Simulation summary

r²SCAN gives a neutral Ca vacancy in CaTi5O11 (Pnma) (Ca-rich) a change of net moment of 0.0 μB.
r²SCAN predicts that La2Au3Sn6 (Cmcm) has a states at the Fermi level per eV per atom of its element (La 5d) of 0.57, a states at the Fermi level per eV per atom of its element (La 4f) of 0.12, a states at the Fermi level per eV per atom of its element (Au 5d) of 0.12, a states at the Fermi level per eV per atom of its element (Sn 5s) of 0.047 and a states at the Fermi level per eV per atom of its element (Sn 5p) of 0.33.
r2SCAN+rVV10 predicts that C12H8F3N3O (P-1) has an electron density of states mass of 10 m_e, an effective density of conduction states at 300 K of 8.5e+20 per cm³, a distance to the next conduction band of 0.04 eV, a hole mass of 8.7 m_e, a hole density of states mass of 10 m_e and an effective density of valence states at 300 K of 7.9e+20 per cm³.
r²SCAN gives SrIn5 (Cmmm) (remark: metallic, and in good metals electrons carry most of the heat) a bulk over shear modulus of 3.19, a longitudinal sound speed of 2.86 km/s, a transverse sound speed of 1.34 km/s, a mean sound speed of 1.51 km/s, a Debye temperature of 149 K and a minimum lattice thermal conductivity of 0.34 W/(m K).
r2SCAN+rVV10 with HSE06 band edges gives NbAu2(11-20) on a cubic C(100) substrate (remark: this method failed a lab check: a barrier's change between two metals on one substrate) an electron barrier of 4.10 eV and a hole barrier of 1.20 eV.
r²SCAN gives SrMgPdGe2 (I-4m2) a reflectance (450 nm) of 45 %, a reflectance (550 nm) of 42 %, a reflectance (633 nm) of 39 % and a reflectance (650 nm) of 39 %.
BEEF-vdW gives PtNi4 (Immm) a net moment of 0.58 μB per atom.
HSE06+SOC predicts that CB electrons in ordered Ba0.5Sr0.5As (P-62m) has a highest power factor over relaxation time (with a coefficient of at least 100 microvolt per K, 300 K) of 16 ×10¹⁰ W/(m K² s).
r²SCAN gives La2Cu2Zn3 (C2/m) a states at the Fermi level of 0.63 per eV per atom.
r²SCAN gives Y2Pd2Al (C2/c) a bulk modulus of 98 GPa.
r²SCAN gives a single sulfur impurity atom in CoNiSi4 (P4/mmm) (remark: it replaces Si) a heat of solution at saturation of 2.12 eV and a change of volume of 2.9 Å³ per solute atom.
r2SCAN+rVV10 predicts that HgInBr (P4/nmm) has a reflectance (450 nm) of 38 %, a reflectance (550 nm) of 35 %, a reflectance (633 nm) of 34 % and a reflectance (650 nm) of 33 %.
r²SCAN predicts that FeCo3B4 (Pm) has a states at the Fermi level of 0.27 per eV per atom.
r²SCAN predicts that Ta3Mo4 (R-3m) has a shear modulus of 106 GPa, a Young's modulus of 279 GPa, a Poisson ratio of 0.31, a density of 13.3 g/cm³, a hydrostatic bulk modulus of 246 GPa and a universal anisotropy index of 0.31.
B3PW91 predicts that α-SrSiO3 (C2/c) (ε = +2.4% along [010], all other strain components zero) has a calculated band gap of 6.65 eV.
r²SCAN gives La4SiO8 (Pnma) a strongest Raman line of 291 cm-1, a strongest Raman line percent of area of 10, a strongest Raman line efficiency of 45 ×10⁻⁹ per cm per sr, a total Raman efficiency of 460 ×10⁻⁹ per cm per sr and a mean electronic permittivity of 3.91.
r2SCAN+rVV10 predicts that melt-quenched amorphous 79ZrO2-21TiO2 (mol%) (remark: a learned potential made the glass; this method failed its lab check; its conductivities tend to be low) has a Allen-Feldman thermal conductivity at 300 K of 1.09 W/(m K) and a thermal diffusivity at 300 K of 0.421 mm²/s.
r2SCAN+rVV10 predicts that ZrSe2 (P63mc) has an elastic constant (C11) of 116 GPa, an elastic constant (C12) of 25.1 GPa, an elastic constant (C13) of 9.3 GPa, an elastic constant (C33) of 35.2 GPa and an elastic constant (C44) of 6.9 GPa.
SevenNet-0+D3(BJ) (machine-learned potential) predicts that PdO2F2 (P-1) has a volume of 12.4 Å³ per atom.
r²SCAN gives BaLa2CuO5 (I4/mcm) a volume of 15.3 Å³ per atom.
r²SCAN predicts that SrRh (Cmcm) has a unscreened plasma energy of free electrons of 3.25 eV, a least unscreened plasma energy over polarisations of 2.49 eV, a lowest plasmon of 6.76 eV, a sunlight absorbed by an opaque piece of 54 %, a daylight through a 10 nm film of 27 % and a width of hyperbolic range of 0.00 eV.
r2SCAN+rVV10 predicts that SiTe (P-3m1) has a plasma frequency of 1.18 eV, a rms Fermi velocity of 4.37 ×10⁵ m/s, a resistivity times mean free path of 160 ×10⁻¹⁶ Ω m², a lowest plasma frequency of 0.77 eV, a highest plasma frequency of 1.33 eV and a resistivity times mean free path along best axis of 126 ×10⁻¹⁶ Ω m².
MACE-MPA-0+D3(BJ) (machine-learned potential) gives CsAgBr2 (P4/nmm) a volume of 35.8 Å³ per atom. As measured, CsAgBr2 (Cmcm) has a volume of 33.86 Å³/atom (diffraction).
HSE gives B-site F in YB6 (Pm-3m) (substituted fraction x = 1/24) (remark: doubtful) a substitution energy of 0.02 eV.